First-principles data

We ran r²SCAN shifted to the HSE06 gap on Sc2ZrF11 (Ibam, No. 72) and found that its refractive index along the a axis at 589 nm is 1.62, its index of refraction along b at a wavelength of 589 nm is 1.94 and its RI at 589 nm (along c) is 1.52.
We ran r²SCAN shifted to the HSE06 gap on Na4Tb3ScS8 (R-3m, No. 166) and found that its real part of the refractive index at 589 nm with the electric field perpendicular to c is 2.43 and its RI at 589 nm (along c) is 2.26.
When NaCa2ReN4 (Pmn2_1, No. 31) is calculated with r²SCAN shifted to the HSE06 gap, the refractive index along the a axis at 589 nm is 2.32, the index of refraction along b at a wavelength of 589 nm is 2.32 and the RI at 589 nm (along c) is 2.26.
We ran r²SCAN+rVV10 shifted to the HSE06 gap on C3H4BrN3O3Pb (Pna2_1, No. 33) and found that its refractive index along the a axis at 589 nm is 1.87, its index of refraction along b at a wavelength of 589 nm is 1.89 and its RI at 589 nm (along c) is 1.96.
When LiAuI4 (P2_1/c, No. 14) is calculated with r²SCAN+rVV10 shifted to the HSE06 gap, the RI (589 nm, ⊥ bc plane) is 2.82, the index of refraction along b at a wavelength of 589 nm is 2.54 and the RI at 589 nm (along c) is 4.34.
When Li4FeSbO6 (C2, No. 5) is calculated with r²SCAN+U shifted to the HSE06 gap, the n(589 nm, E ⊥ ab) is 1.87, the RI at 589 nm (vibration direction 4° from b) is 1.94 and the refractive index n at 4° from [100] (λ = 589 nm) is 1.95.
We ran r²SCAN+rVV10 shifted to the HSE06 gap on BaAg2SiTeS3 (Cm, No. 8) and found that its refractive index n at 14° from [100] (λ = 589 nm) is 2.55, its index of refraction along b at a wavelength of 589 nm is 2.72 and its refractive index at 589 nm at 52° to the c axis is 2.79.
We ran r²SCAN shifted to the HSE06 gap on ZnBeSe2 (Pna2_1, No. 33) and found that its refractive index along the a axis at 589 nm is 2.50, its index of refraction along b at a wavelength of 589 nm is 2.52 and its RI at 589 nm (along c) is 2.54.
When KEuP4O12 (P21) is calculated with r²SCAN shifted to the HSE06 gap, the refractive index n at 28° from [100] (λ = 589 nm) is 1.60, the index of refraction along b at a wavelength of 589 nm is 1.61 and the refractive index at 589 nm at 26° to the c axis is 1.62.
We ran r²SCAN shifted to the HSE06 gap on Ba2As6O11 (P1, No. 1) and found that its refractive index at 589 nm at 5° to the c axis is 1.90, its refractive index n at 27° from [100] (λ = 589 nm) is 1.98 and its RI at 589 nm (vibration direction 25° from b) is 2.00.
We ran r²SCAN shifted to the HSE06 gap on ZnSeO4 (Cmcm, No. 63) and found that its refractive index along the a axis at 589 nm is 1.84, its index of refraction along b at a wavelength of 589 nm is 1.84 and its RI at 589 nm (along c) is 1.86.
We ran r²SCAN+U shifted to the HSE06 gap on Li4Mn3SnO8 (C2/m, No. 12) and found that its refractive index at 589 nm at 16° to the c axis is 1.97, its index of refraction along b at a wavelength of 589 nm is 2.13 and its refractive index n at 51° from [100] (λ = 589 nm) is 2.15.
We ran r²SCAN shifted to the HSE06 gap on LiBa4Mo2N7 (P2/c, No. 13) and found that its refractive index at 589 nm at 7° to the c axis is 2.55, its index of refraction along b at a wavelength of 589 nm is 2.62 and its 589 nm index of refraction with vibration direction approximately normal to (100) is 2.66.
We ran r²SCAN shifted to the HSE06 gap on MgPtO3 (R3c) and found that its real part of the refractive index at 589 nm with the electric field perpendicular to c is 2.79 and its RI at 589 nm (along c) is 2.89.
When (H3O)NO3·2H2O (P2_12_12_1, No. 19) is calculated with r²SCAN+rVV10 shifted to the HSE06 gap, the refractive index along the a axis at 589 nm is 1.44, the index of refraction along b at a wavelength of 589 nm is 1.60 and the RI at 589 nm (along c) is 1.61.
We ran r²SCAN+U shifted to the HSE06 gap on KU(PO4)2 (R-3, No. 148) and found that its real part of the refractive index at 589 nm with the electric field perpendicular to c is 1.76 and its RI at 589 nm (along c) is 1.79.
When C14H14Cl2HgN2O (P-1) is calculated with r²SCAN+rVV10 shifted to the HSE06 gap, the refractive index n at 30° from [100] (λ = 589 nm) is 1.65, the refractive index at 589 nm at 45° to the c axis is 1.96 and the RI at 589 nm (vibration direction 36° from b) is 2.49.
When S4N2 (P4_2nm, No. 102) is calculated with r²SCAN+rVV10 shifted to the HSE06 gap, the real part of the refractive index at 589 nm with the electric field perpendicular to c is 3.02 and the RI at 589 nm (along c) is 1.98.
We ran r²SCAN+rVV10 shifted to the HSE06 gap on Rb2RuBrCl5 (I4mm, No. 107) and found that its real part of the refractive index at 589 nm with the electric field perpendicular to c is 1.87 and its RI at 589 nm (along c) is 1.51.
When β-Eu2SiO4 is calculated with r²SCAN shifted to the HSE06 gap, the RI at 589 nm (along c) is 2.00, the index of refraction along b at a wavelength of 589 nm is 2.04 and the RI (589 nm, ⊥ bc plane) is 2.05. In experiments on it, the refractive index is 1.893 (at 589 nm, middle principal value, 295 K, interference microscopy on immersed wedges).
When CsLiDy2S4 (Cmcm, No. 63) is calculated with r²SCAN+rVV10 shifted to the HSE06 gap, the refractive index along the a axis at 589 nm is 2.39, the index of refraction along b at a wavelength of 589 nm is 2.33 and the RI at 589 nm (along c) is 2.36.
We ran r²SCAN shifted to the HSE06 gap on Ba2LaBiO6 (C2/m, No. 12) and found that its index of refraction along b at a wavelength of 589 nm is 2.08, its refractive index n at 24° from [100] (λ = 589 nm) is 2.09 and its refractive index at 589 nm at 11° to the c axis is 2.11.
When Li6FeF8 (Immm, No. 71) is calculated with r²SCAN+U shifted to the HSE06 gap, the refractive index along the a axis at 589 nm is 1.44, the index of refraction along b at a wavelength of 589 nm is 1.43 and the RI at 589 nm (along c) is 1.43.
We ran r²SCAN shifted to the HSE06 gap on 2H delafossite AuAlO2 and found that its real part of the refractive index at 589 nm with the electric field perpendicular to c is 3.27 and its RI at 589 nm (along c) is 2.39.
When Na2PdO2 (Immm, No. 71) is calculated with r²SCAN shifted to the HSE06 gap, the refractive index along the a axis at 589 nm is 2.20, the index of refraction along b at a wavelength of 589 nm is 1.93 and the RI at 589 nm (along c) is 2.06.
We ran r²SCAN shifted to the HSE06 gap on Rb3K2IO6 (C2/m, No. 12) and found that its refractive index n at 4° from [100] (λ = 589 nm) is 1.71, its index of refraction along b at a wavelength of 589 nm is 1.72 and its n (λ = 589 nm, E nearly ⊥ ab) is 1.73.
We ran r²SCAN+U shifted to the HSE06 gap on NaBi2MnO6 (R3) and found that its real part of the refractive index at 589 nm with the electric field perpendicular to c is 2.87 and its RI at 589 nm (along c) is 2.47.
When HoSeF (Pnma, No. 62) is calculated with r²SCAN shifted to the HSE06 gap, the refractive index along the a axis at 589 nm is 2.43, the index of refraction along b at a wavelength of 589 nm is 2.17 and the RI at 589 nm (along c) is 2.23.
We ran r²SCAN+rVV10 shifted to the HSE06 gap on RbGdZnSe3 (Cmcm, No. 63) and found that its refractive index along the a axis at 589 nm is 2.51, its index of refraction along b at a wavelength of 589 nm is 2.35 and its RI at 589 nm (along c) is 2.51.
We ran r²SCAN shifted to the HSE06 gap on KCuHfF7 (Cmcm, No. 63) and found that its refractive index along the a axis at 589 nm is 1.48, its index of refraction along b at a wavelength of 589 nm is 1.52 and its RI at 589 nm (along c) is 1.51.
When Cu3ScTe3 (R-3, No. 148) is calculated with r²SCAN shifted to the HSE06 gap, the real part of the refractive index at 589 nm with the electric field perpendicular to c is 4.24 and the RI at 589 nm (along c) is 4.26.
When BaCu2(PO4)2 (P-1, No. 2) is calculated with r²SCAN shifted to the HSE06 gap, the refractive index n at 32° from [100] (λ = 589 nm) is 1.69, the refractive index at 589 nm at 34° to the c axis is 1.70 and the RI at 589 nm (vibration direction 59° from b) is 1.74.